First-principles data

intermetallic HfZrCu2 in P4/mmm, No. 123
functional: r2SCAN meta-GGA
magnetisation: 0.25 T
spin polarisation at Fermi level: 27 %

intermetallic CaMn4In8 in I4/mmm, No. 139
functional: r2SCAN meta-GGA
magnetisation: 0.62 T
spin polarisation at Fermi level: -32 %

YFe5Al7 in Imm2
functional: r2SCAN meta-GGA
magnetisation: 0.65 T
spin polarisation at Fermi level: -23 %
observed: YFe5Al7 (I4/mmm): saturation moment per atom 0.446 μB (iron magnetization per formula unit)

Gd7YO12 in I212121
functional: r2SCAN meta-GGA
magnetisation: 0.26 T

intermetallic EuGa2 in Imma, No. 74
functional: r2SCAN meta-GGA
magnetisation: 1.26 T
spin polarisation at Fermi level: 71 %

Gd2Mo2O7 in I41/a
functional: r2SCAN+U
magnetisation: 1.50 T
observed: Gd2Mo2O7 (cubic pyrochlore, Fd-3m): saturation moment per atom 1.436 μB (powder, 2.5 K, magnetisation)

nickel cobalt chromium oxide NiCoCrO4 in P4122, No. 91
functional: r2SCAN+U
magnetisation: 0.17 T

calcium cerium neptunium nitride Ca4CeNp3N8 in R-3m, No. 166
functional: r2SCAN meta-GGA
magnetisation: 0.43 T
spin polarisation at Fermi level: 100 %

rubidium sodium manganese bromide Rb2NaMnBr6 in Fm-3m, No. 225
functional: r2SCAN+U+rVV10
magnetisation: 0.15 T
spin polarisation at Fermi level: 100 %

intermetallic CrCu3Au12 in P4/mmm, No. 123
functional: r2SCAN meta-GGA
magnetisation: 0.20 T
spin polarisation at Fermi level: 0.0 %

intermetallic Ca8Ga2Al in Immm, No. 71
functional: r2SCAN meta-GGA
magnetisation: 0.019 T
spin polarisation at Fermi level: 36 %

intermetallic Fe2Ni9Sn in P4/mmm, No. 123
functional: r2SCAN meta-GGA
magnetisation: 0.97 T
spin polarisation at Fermi level: -54 %

FeTi2O2(PO4)2 in P21/c
functional: r2SCAN+U
magnetisation: 0.27 T

intermetallic Ni2Pd6Zn in Fmmm, No. 69
functional: r2SCAN meta-GGA
magnetisation: 0.29 T
spin polarisation at Fermi level: -64 %

uranium tungsten oxide UW3O11 in Pmma, No. 51
functional: r2SCAN+U
magnetisation: 0.097 T
spin polarisation at Fermi level: 58 %

CaGdON in P4/mmm, No. 123
functional: r2SCAN meta-GGA
magnetisation: 1.39 T